| crystal | symmetry | functional | average volume per atom [Å³ per atom] | experimental value |
|---|---|---|---|---|
| orthorhombic La4 O27 Ti2 W7 | Cmmm, No. 65 | r2SCAN | 13.2 | - |
| tetragonal Ce1 Co2 P2 | I4/mmm, No. 139 | r2SCAN | 14.3 | - |
| orthorhombic In3 S4 | Cmmm, No. 65 | PBEsol | 22.2 | In3 S4 (Fd-3m): volume = 22.02 Å³/atom (diffraction) |
| rhombohedral ordered MgS₀.₅Te₀.₅ | R3m, No. 160 | PBEsol | 27.5 | - |